DFT (r2SCAN) gives Ba2HfIrO6 (R-3m) a ηQ(Hf) of 0.00.

Stillinger-Weber (force field) gives beta-mercury sulfide a V/N of 25.1 Å3/atom. In the lab, HgS (F-43m) shows a volume of 25.05 Å³/atom (diffraction).